First-principles data

Ge₃Te₅S₂ glass was studied in r2SCAN+rVV10 (remark: a learned potential made the glass), where its vibrational specific heat (harmonic, T = 500 K) equals 0.266 J/(g K) and its vibrational specific heat (harmonic, T = 600 K) equals 0.267 J/(g K).
Pr2Rh3Si (space group R-3m) was studied in DFT-r2SCAN, where its unscreened Drude plasma frequency ħω_p equals 4.58 eV, its lowest principal unscreened plasma frequency equals 4.00 eV, its energy of the lowest-lying plasmon equals 14.73 eV, its solar absorptance αs (opaque) equals 41 %, its T_lum (film thickness 10 nm) equals 21 % and its hyperbolic bandwidth equals 0.00 eV.
Within DFT-r2SCAN, GeSe (space group R3m) is found to have a compression modulus of 32 GPa. When GeSe (Pnma) is measured, the bulk modulus is 37.9 GPa.
Within DFT-r2SCAN, Ni2 Sb1 Sn1 Ti2 (space group I4̄2d) (remark: without LO-TO splitting) is found to have a maximum zone-center phonon frequency (no LO-TO splitting) of 263 cm-1.
Within r2SCAN+U+rVV10, CrBr₂·2H₂O (space group C2/m) is found to have an electric field gradient Vzz at Cr of 4.80 ×10²¹ V/m², a chromium electric field gradient (EFG) asymmetry parameter of 0.58, a modulus of the chromium nuclear quadrupole coupling e²Qq/h of 17.4 MHz, a highest-frequency Cr NQR line of 9.18 MHz, an electric field gradient Vzz at O of -16.3 ×10²¹ V/m² and an oxygen electric field gradient (EFG) asymmetry parameter of 0.55.
Within DFT-HSE06, HfCrN (space group P4/nmm) is found to have an E_f of -0.81 eV/atom.
Within r2SCAN+rVV10, MgCdSe2 (space group Pna21) (temperature: 300) is found to have a lattice contribution to the thermal conductivity at 300 K, maximized over direction (Boltzmann equation, r2SCAN functional) of 4.73 W m-1 K-1, a r2SCAN-BTE orientationally averaged lattice thermal conductivity at 300 K in the isotopically pure limit of 4.29 W m-1 K-1, a 4ph scattering rate Γ_4ph normalised by the total rate for heat-carrying modes at 300 K (BTE with r2SCAN force constants) of 17.9 %, a MFP below which phonons contribute 50% of κ_lat at 300 K (r²SCAN, BTE) of 102.4 nm, a lattice thermal conductivity κa at 300 K from r2SCAN BTE calculations of 3.84 W m-1 K-1 and a r2SCAN lattice thermal conductivity κL in the b direction at 300 K from the phonon Boltzmann equation of 4.01 W m-1 K-1.
Ni3AgO (space group Pm-3m) was studied in DFT-r2SCAN, where its L* value equals 70, its CIELAB red-green coordinate a* equals 2, its CIE b* equals -2 and its C* value in CIELAB color space equals 3.
Carbon replacing phosphorus (CP) in Ag1 P15 (space group P1̄) (site 2i at 0.12 0.65 0.64) was studied in DFT-HSE06, where its ε(0/-) − Ev equals 0.60 eV and its Ec − ε(0/-) equals 1.04 eV.
Within DFT-r2SCAN, Ag1 Al1 C2 V4 (space group P6̄m2) is found to have a basal-plane resistivity due to electron-phonon scattering at 300 K of 25.62 μΩ cm, a phonon resistivity ρph parallel to c at T = 300 K of 82.25 μΩ cm, a λe-ph of 0.311 and a conduction-electron mean free path at 300 K of 5.547 nm.
Within DFT-r2SCAN, In1 Ru5 Sc4 (space group P4/mmm) is found to have a shear modulus of 67.2 GPa, an E of 176 GPa, a Poisson ratio (ν) of 0.31, a mass per unit volume of 8.13 g/cm³, a bulk modulus of 157 GPa and a universal anisotropy of 0.07.
Ge1 Ni1 Rh1 (space group Pnma) was studied in DFT-r2SCAN, where its plasma frequency equals 2.70 eV, its vF,rms equals 2.22 ×10⁵ m/s, its product of resistivity and mean free path equals 16.1 ×10⁻¹⁶ Ω m², its ωp,min equals 2.30 eV, its max. plasma freq. equals 3.12 eV and its ρλ product along the best axis equals 12.7 ×10⁻¹⁶ Ω m².